Computed values

r2SCAN+rVV10 run on C13H20BrNO2 (space group #2) finished: NN H–O separation = 0.98 angstrom, NN C–H separation = 1.08 angstrom, NN C–O separation = 1.22 angstrom, minimum C–C interatomic distance = 1.39 angstrom, NN C–N separation = 1.50 angstrom, NN H–Br separation = 2.29 angstrom
DD-RSH-CAM run on cristobalite-like GeSe2 (space group #122), Se-site F (F_Se) finished: ZPL position for electron capture by a center of charge 0 = 1.38 eV, structural relaxation energy after a defect of charge 0 captures an electron = 0.73 eV, average phonon energy for electron capture in charge state 0 = 26 meV, lower bound on the electron–phonon coupling strength (Huang–Rhys S) for electron capture at defect charge 0 = 28.6, classical barrier for nonradiative electron capture in the 0 charge state = 0.15 eV, emission peak energy for radiative electron capture in charge state 0 = 0.65 eV
r²SCAN run on Ca2ZnO3 (space group Cmc21) finished: NN Zn–O separation = 1.94 angstrom, NN Ca–O separation = 2.20 angstrom
rVV10 run on Bi3ScSe3Te3 (space group R3m) finished: harmonic mean of the directional hole effective masses = 0.781 m0
r²SCAN run on Ca2Pd6Sn (space group C2/m) finished: real part of the dielectric function at 633 nm = -5.8, Im(ε) at 633 nm = 16
HSE06 run on Fe2Ni5Zn (space group I4/mmm) (remark: doubtful: it includes the strain energy of another functional's geometry) finished: enthalpy of formation = -0.1 eV/atom
MACE-MPA-0 (machine-learned potential) run on FePt3 (space group #166) finished: volume per atom = 15 Å^3/atom; vs expt.: FePt3 (Pm-3m): volume 14.42 Å³/atom (diffraction)
HSE06 run on GdRhO3 (space group #62) finished: computed direct band gap = 2.49 eV
r²SCAN run on CuAg8Ga2 (space group #12) finished: average imaginary part of the interband relative permittivity (800–2500 nm) = 37
HSE06 run on Zn2SnSiN4 (space group Pmn21), P on Si's site finished: charge-state transition level (0/+1) referenced to the VBM = 2.52 eV, charge-state transition level (0/+1) under the CBM = 0.03 eV
r²SCAN run on Co2NiInC (space group #123) finished: unscreened plasma frequency = 2.79 eV, square root of the mean-square Fermi velocity = 2.44 ×10⁵ m/s, bulk resistivity × electron mean free path = 16.9 ×10⁻¹⁶ Ω m², plasma frequency along the direction where it is lowest = 2.34 eV, largest principal plasma frequency = 2.99 eV, ρλ product along the best axis = 14.2 ×10⁻¹⁶ Ω m²
r²SCAN run on Li3SrMnN3 (space group #148) finished: basal-plane hole effective mass = 5.1 m0, effective hole mass along the crystallographic c axis = 13 m0
r²SCAN run on ZnAlON (space group #26) finished: effective e33 along the optimum direction = 1.43 C/m2, highest longitudinal piezoelectric charge constant d = 6.3 pC/N, max. shear d coefficient = 8.5 pC/N, magnitude of the piezoelectric charge constant under hydrostatic pressure = 1.6 pC/N, highest longitudinal piezoelectric coefficient g = 72.4 mV m/N, maximum piezoelectric coupling k² for the thickness mode = 8.0 %
r2SCAN with HSE06 band edges run on chalcopyrite AgGaSe2 (space group #122), Ga antisite on the Se site (Ga_Se) (remark: further charges may be stable) finished: emission bandwidth at 300 K for hole capture by a center of charge 0 = 0.24 eV
r²SCAN run on Ca2LaRh2 (space group #71) finished: color coordinate L* = 78, a* value = -5, b* (CIELAB color) = -1, C* value in CIELAB color space = 5
r²SCAN run on RbMgSbBr6 (space group P312) finished: frequency of the lowest Γ-point optical mode (negative values denote imaginary frequencies) = 26.86 cm-1, direction-averaged optical dielectric constant = 3.302, direction-averaged n(0) = 1.817, refractive index difference ne − no = -0.198